Simulation summary

HSE06 run on Hf3S8Sr2 (C2/m) finished: theoretical least direct gap = 2.69 eV, theoretical band gap with spin-orbit coupling = 2.57 eV, theoretical least direct gap with spin-orbit coupling = 2.65 eV
r2SCAN run on Cl3K2Tl (Immm), (100) in-plane biaxial strain of +0.5% finished: energy relative to the unstrained cell = 0.165 meV/atom, mean in-plane stress, positive in tension = 0.165 GPa
HSE06 run on Ba2CdO6Ru (C2/m) finished: theoretical least direct gap = 1.20 eV
r²SCAN+rVV10 run on tetragonal La2O2Te (103) with a hexagonal Ni3N (0001) overlayer finished: shortest distance across = 1.91 Å, interface dipole = 2.25 eV
r²SCAN+rVV10 run on InSe (0001) (P63/mmc) with a C15 YPt2 (111) overlayer (remark: this method failed a lab check: work of separation) finished: work of separation = 1.48 J/m²
r2SCAN run on Mo8TaTi3 (Immm) finished: plasma frequency = 5.73 eV, rms Fermi velocity = 5.63 ×10⁵ m/s, resistivity times mean free path = 8.98 ×10⁻¹⁶ Ω m², lowest plasma frequency = 4.35 eV, highest plasma frequency = 6.53 eV, resistivity times mean free path along best axis = 7.03 ×10⁻¹⁶ Ω m²
r²SCAN+rVV10 run on Cl2Zn (P42/nmc) finished: rms displacement at 298 K (Zn, c) = 0.170 Å, rms displacement at 298 K (Zn, perpendicular to c) = 0.136 Å, rms displacement at 298 K (Cl, c) = 0.156 Å, rms displacement at 298 K (Cl, perpendicular to c) = 0.152 Å
r2SCAN run on O8PuS2Tl (C2/m) finished: volume = 16.2 Å³ per atom
r2SCAN run on scheelite-type F4SrZn, (101) facet, SrF-terminated, with F beneath finished: filled surface states above valence top = 0.24 eV, tensile surface stress averaged over directions = 0.5 N/m
r²SCAN+rVV10 run on MgTe (R3m), at 300 K finished: median free path (heat carriers) = 91 nm, median speed (heat carriers) = 1.9 km/s, median lifetime (heat carriers) = 48 ps
PBE0 run on HfO2 (Pca21), Si on Hf's site next to Ta on Hf's site finished: transition level above valence band (+2/+1) = 1.21 eV, transition level above valence band (+1/-1) = 5.22 eV, transition level above valence band (-1/-2) = 5.54 eV
r²SCAN+rVV10 with HSE06 band edges run on BBiS4Sn (P21), In replacing Sn (In_{Sn}) (remark: further charges may be stable) finished: transition level above valence band (+1/-1) = 0.96 eV, transition level below conduction band (+1/-1) = 1.09 eV
HISS run on Ga4P2AsSb (Pmm2) finished: bulk modulus = 81 GPa
HSE06 run on HoPSe2S2 (P-1) (remark: 4f levels left out) finished: theoretical band gap = 2.59 eV
r²SCAN+rVV10 run on Tl3BiPu2Te6 (C2/m) finished: sizes of spin moments (with spin-orbit coupling, Pu) = 4.79 μB
r²SCAN+rVV10 run on hexagonal BN (0001) with a cubic YH2 (111) overlayer (remark: this method failed a lab check: work of separation) finished: work of separation = 0.314 J/m²
r²SCAN+U run on CaMo2O4 (Fd-3m) finished: energy above hull = 34 meV/atom, density = 5.15 g/cm³
r2SCAN run on Cr2O8RhTl (P-3m1) finished: r2SCAN gap without the coupling = 1.27 eV
r²SCAN+rVV10 run on Ba2BiSbO6 (R-3) finished: volume = 15.6 Å³ per atom [experiment: volume 15.66 Å³/atom (diffraction)]
PBEsol run on AlAs3GaIn2P (Cm) finished: theoretical band gap = 0.48 eV
r²SCAN shifted to the HSE06 gap run on titanite-type CaSi2O5 (C2/c) finished: refractive index at 589 nm (at 22° from a) = 1.72, refractive index at 589 nm (at 46° from c) = 1.73, refractive index at 589 nm (along b) = 1.76
sX-LDA run on CdHgSeTe3Zn2 (Cm), (001) in-plane biaxial strain of +1% finished: theoretical band gap = 0.92 eV
r²SCAN+rVV10 run on Ba2InSe5Sm (Cmc21) finished: bulk modulus = 40 GPa
r²SCAN+rVV10 run on Br6InPbPu (P-31c) finished: magnetisation = 0.17 T
r²SCAN+U run on LaO3V (Imma) finished: hole mass (along c) = 3.3 m_e, hole mass (along a) = 5.5 m_e, hole mass (along b) = 46 m_e [experiment: LaO3V (Pnma): hole mass 17 m_e (polycrystal, from transport data)]
PBEsol run on ordered Mg0.125Cd0.875S (P3m1), Hg replacing Cd (Hg_{Cd}) (site 2 of 3), 1 of 14 replaced finished: theoretical widest gap near the Fermi level = 1.172 eV, theoretical gap between filled and empty levels = 1.172 eV
GW (G0W0 from HSE06) run on AlH2K (Cmcm) finished: theoretical band gap = 2.65 eV
MS0 run on Au2In2Sn (P3m1) (remark: doubtful) finished: density of states within about 0.2 eV of the Fermi level = 0.419 states/eV per atom
r2SCAN run on SeTi3 (I-4) finished: plasma frequency = 1.48 eV, rms Fermi velocity = 1.36 ×10⁵ m/s, resistivity times mean free path = 32.8 ×10⁻¹⁶ Ω m², lowest plasma frequency = 1.22 eV, highest plasma frequency = 1.59 eV, resistivity times mean free path along best axis = 29.0 ×10⁻¹⁶ Ω m²
HSE06 run on Ce2CuRbS4 (Cmcm) finished: theoretical band gap = 2.02 eV
r²SCAN+rVV10 run on Ta3SeI4Br3 (P3m1) finished: energy of formation = -0.81 eV per atom
r²SCAN with HSE06 band edges run on S3Sr2Zn (Pnma), Zn-site vacancy (V_{Zn}), in the growth regime where the defect forms most readily finished: formation energy with Fermi level in mid gap = 0.26 eV